DFT results

When C₁₈H₁₀Br₂N₂O₂S (space group #15) is calculated with r2SCAN+rVV10, the energy above hull is 338 meV/atom, the cohesive energy is 5.26 eV/atom and the density is 2.03 g/cm³.
When BeAl₂Te₃Se (space group #1) is calculated with GGA-PBEsol, the calculated smallest direct gap is 1.543 eV.
When C₁₄H₈CuN₆O₂ (space group #2) is calculated with r2SCAN+rVV10, the nearest neighbours (C–H) is 1.08 Å, the nearest neighbours (C–N) is 1.16 Å, the nearest neighbours (O–N) is 1.27 Å and the nearest neighbours (Cu–N) is 2.00 Å.
We ran r2SCAN+rVV10 on RbAu₂P (space group #63) and found that its calculated band gap is 1.09 eV.
When LiSr₂Zn (space group #38) (pH: 7) is calculated with a Pourbaix diagram (r2SCAN, with tabulated energies of ions and oxides), the driving force to decompose in water at pH 7 and 0 V is 3.61 eV per atom, the share of its atoms other than O and H that dissolve or leave as gas at pH 7 and 0 V is 100 % and the volume of the solids with oxygen that it turns into at pH 7 and 0 V, over its own is 0.0.
When CaCo₂PtSi₂ (space group #74) is calculated with HSE, the calculated band gap is 0.00 eV.
We ran AM05 on SrHfF6 (space group Fm-3m) and found that its mean electronic relative permittivity is 1.876, its long-wavelength refractive index (mean over directions) is 1.370 and its birefringence (extraordinary less ordinary index) is 0.000.
We ran r2SCAN+rVV10 on orthorhombic perovskite GdGaO₃ and found that its volume is 11.1 Å³/atom.
We ran HSE on the (10-10) surface of BaSr (space group P-3m1) (11.0 Å film) and found that its calculated band gap is 0.00 eV.
When W₃Si₄ (space group #139) is calculated with r²SCAN, the nearest neighbours (W–Si) is 2.56 Å.
We ran r²SCAN on Ti₅Si₂Sb₂ (space group #64) and found that its bulk modulus is 122 GPa.
When Li₂AgBiS₄ (space group #121) is calculated with MACE-MPA-0 (machine-learned potential), the shear modulus (Hill average) is 8.05 GPa, the Young's modulus (Hill average) is 22.33 GPa, the elastic constant C11 is 36.56 GPa, the elastic constant C12 is 32.06 GPa, the elastic constant C13 is 29.57 GPa and the elastic constant C33 is 38.31 GPa.
We ran r²SCAN on the (10-11) surface of C40 TaSi2 (space group P6422) and found that its surface energy is 1.99 J/m2.
When Sr₂CdAs₂ (space group #36) is calculated with r2SCAN + SOC (remark: The undoped crystal's own electrons and holes change the coefficient by 10 μV/K or more up to 10¹⁸ per cm³ at 900 K, and the second set's often at heavier doping and lower temperature too. Those values hang on the gap, and on giving electrons and holes the same relaxation time. r2SCAN usually makes a gap too narrow. HSE06 gives these bands a gap of 1.19 eV), the undoped Seebeck coefficient (a, 600 K) is -152 μV/K, the undoped Seebeck coefficient (a, 900 K) is -145 μV/K, the undoped Seebeck coefficient (b, 600 K) is -606 μV/K, the undoped Seebeck coefficient (b, 900 K) is -410 μV/K, the undoped Seebeck coefficient (c, 600 K) is -719 μV/K and the undoped Seebeck coefficient (c, 900 K) is -484 μV/K.
We ran r²SCAN on Mn₃Ge (space group #223) and found that its states at the Fermi level is 0.57 per eV per atom.
When forsterite (Mg₂SiO₄) (space group #62) (at 300 K) is calculated with r²SCAN, the lattice thermal conductivity (a) is 6.6 W/(m K), the lattice thermal conductivity (b) is 12 W/(m K) and the lattice thermal conductivity (c) is 14 W/(m K). In experiments on it, the thermal conductivity is 0.034 W/(cm K) (ceramic, 298 K, sintered, bulk density 2.8 g/cm3) and the thermal conductivity is 5.12 W/(m K) (forsterite).